DFT results

| compound | symmetry | case | theory | remark | result | experiment |
|---|---|---|---|---|---|---|
| Mo2Se3Te | P3m1, trigonal | - | PBE0 | - | calculated minimum direct band gap 2.136 eV | Mo2Se3Te (alloy, P63/mmc): optical gap = 1.42 eV (1 layer, photoluminescence peak) |
| BaClN3 | P21/m, monoclinic | - | r2SCAN+rVV10 | - | E_f -1.15 eV atom⁻¹ | - |
| AlBr3Rb | P21/c, monoclinic | - | DFT (r2SCAN) | - | calculated electronic band gap 4.21 eV | - |
| B2 CdSc | - | - | DFT (r2SCAN) | - | electron-phonon mass enhancement parameter λ 0.245; electron MFP at 300 K 6.745 nm | - |
| BeTe | F-43m, cubic | - | GW (G₀W₀@r2SCAN) | - | calculated electronic band gap 3.26 eV | band gap = 2.7 eV (zincblende) |
| Ba2N | R-3m, rhombohedral | +2.25% shear strain between [11-20] and [0001] | DFT (PBEsol) | - | average DOS within approximately ±0.2 eV of the Fermi level 0.668 states/eV per atom; average band velocity magnitude at E_F 2.778 10⁵ m/s; free-carrier plasma energy averaged over all directions 2.235 eV; directionally averaged resistivity–mean free path product 29.03 10⁻¹⁶ Ω m²; energy difference ΔE with respect to the unstrained lattice 0.026 meV atom⁻¹; shearing stress 0.013 GPa | - |
| C2Re | P63/mmc, hexagonal | - | PET-OMAD-S (machine-learned potential) | - | E_f 1.26 eV atom⁻¹ | - |
| NaSnP | P63mc | - | DFT (r2SCAN) | - | volume per atom 25.6 Å³ per atom | - |
| InP | - | - | HSE06@PBE | - | calculated electronic band gap 1.33 eV | band gap = 1.3 eV (sphalerite) |
| NdZn2 | Imma, orthorhombic | - | DFT (r2SCAN) | 4f moments left out | net spin moment 0.00 μB/atom | saturation moment per atom = 0.607 μB (KHg2 type) |
| Cs4Rb2(O2)3 | Immm | - | DFT (r2SCAN) | - | ρ 4.42 g/cm3; energy above the convex hull of competing phases 9 meV atom⁻¹; E_coh 2.90 eV atom⁻¹ | - |
| CNbZr | R3m, rhombohedral | - | DFT (PBEsol) | - | volume per atom 15.2 Å³ per atom | - |
| FrInSe2 | C2/c, monoclinic | - | r2SCANh | - | E_f -1.12 eV atom⁻¹ | - |
| Cu2GaAlSe4 | P2221 | - | r2SCAN+rVV10 | - | net spin moment 0.00 μB/atom | - |
| STeZn2 | P-4m2, tetragonal | +3% biaxial strain in the (001) plane | DFT (PBEsol) | - | polycrystalline transverse sound velocity 2.309 km s⁻¹; Θ_D (elastic) 266.5 K | - |
| KFeSeS | C2/m | - | hybrid DFT (HSE06) | - | calculated electronic band gap 2.20 eV | - |
| YAs | Fm-3m | on the lattice of ScAs | DFT (PBEsol) | - | electron-phonon mass enhancement parameter λ 0.107; electron MFP at 300 K 35.89 nm | - |
| half-Heusler GeInLi | - | - | DFT (PBEsol) | - | ρ 5.190 g/cm3; average nearest-neighbor distance 2.723 Å; unit-cell edge length a 6.289 Å; ⟨d⟩ from the Ge site to its 8 NNs 2.723 Å | a = 6.304 Å (MgAgAs type) |
| SrCaCu2 | P63mc | - | DFT (r2SCAN) | - | ρ 3.67 g/cm3; energy above the convex hull of competing phases 8 meV atom⁻¹; E_coh 3.00 eV atom⁻¹; density of states at the Fermi energy 0.53 per eV per atom | - |
| CsZnBO3 | P213 | - | hybrid DFT (HSE06) | - | E_f -2.02 eV atom⁻¹ | - |
| ReTa3Te2 | P4mm, tetragonal | - | r2SCAN+rVV10 | - | volume per atom 20.8 Å³ per atom | - |
| O6Pb3Rb | C2/m, monoclinic | - | DFT (r2SCAN) | - | ρ 6.39 g/cm3; E_coh 3.70 eV atom⁻¹; density of states at the Fermi energy 0.12 per eV per atom | - |
| F4MgZn | - | (100)-oriented film, about 13 Å thick ({110} on the underlying tetragonal axes) | HSE06@PBE | - | conduction band minimum below the vacuum level 4.26 eV | - |
| B32 LiZn | - | - | DFT (PBEsol) | - | ρ 4.318 g/cm3; average nearest-neighbor distance 2.624 Å; unit-cell edge length a 6.059 Å; Zn–neighbour distance averaged over the 8 closest atoms 2.624 Å | a = 6.209 Å |